## Cu2MnSiTe4 (I-42m)
r2SCAN+rVV10 shifted to the HSE06 gap results
refractive index at long wavelengths: 3.05
electronic permittivity: 9.29
refractive index at 589 nm: 3.72
birefringence at long wavelengths: 0.105
birefringence at 589 nm: 0.346
onset of direct absorption at 1 per μm: 1.55 eV

## perovskite O3TiY (Pnma, no. 62)
r2SCAN+U shifted to the HSE06 gap results
refractive index at long wavelengths: 2.21
electronic permittivity: 4.89
refractive index at 589 nm: 2.43
birefringence at long wavelengths: 0.099
birefringence at 589 nm: 0.236
onset of direct absorption at 1 per μm: 2.38 eV
measured: electronic permittivity = 4 (along a, 25 K, far-infrared ellipsometry)

## X2-Sc2SiO5 (C2/c)
r2SCAN shifted to the HSE06 gap results
refractive index at long wavelengths: 1.83
electronic permittivity: 3.35
refractive index at 589 nm: 1.86
birefringence at long wavelengths: 0.034
birefringence at 589 nm: 0.037
Abbe number: 48
measured: refractive index = 1.82 (monoclinic C2/c, single crystal, least principal value)

## AgGd2KS4 (Cmcm, no. 63)
r2SCAN shifted to the HSE06 gap results
refractive index at long wavelengths: 2.37
electronic permittivity: 5.62
refractive index at 589 nm: 2.53
birefringence at long wavelengths: 0.087
birefringence at 589 nm: 0.111
onset of direct absorption at 1 per μm: 2.63 eV

## NaPa(AsO4)2 (I-4m2)
r2SCAN shifted to the HSE06 gap results
refractive index at long wavelengths: 1.89
electronic permittivity: 3.59
refractive index at 589 nm: 1.94
birefringence at long wavelengths: 0.133
birefringence at 589 nm: 0.146
Abbe number: 28

## As2LaLi3 (P-3m1, no. 164)
r2SCAN shifted to the HSE06 gap results
refractive index at long wavelengths: 3.25
electronic permittivity: 10.6
refractive index at 589 nm: 3.74
birefringence at long wavelengths: 0.020
birefringence at 589 nm: 0.163
onset of direct absorption at 1 per μm: 1.39 eV

## PbPoSeSn (R3m, no. 160)
r2SCAN+rVV10 shifted to the HSE06 gap results
refractive index at long wavelengths: 5.68
electronic permittivity: 32.2
refractive index at 589 nm: 5.80
birefringence at long wavelengths: 0.126
birefringence at 589 nm: 0.477
onset of direct absorption at 1 per μm: 0.44 eV

## Cs3PaSe4 (Cmmm, no. 65)
r2SCAN+rVV10 shifted to the HSE06 gap results
refractive index at long wavelengths: 2.17
electronic permittivity: 4.70
refractive index at 589 nm: 2.35
birefringence at long wavelengths: 0.190
birefringence at 589 nm: 0.267
onset of direct absorption at 1 per μm: 2.48 eV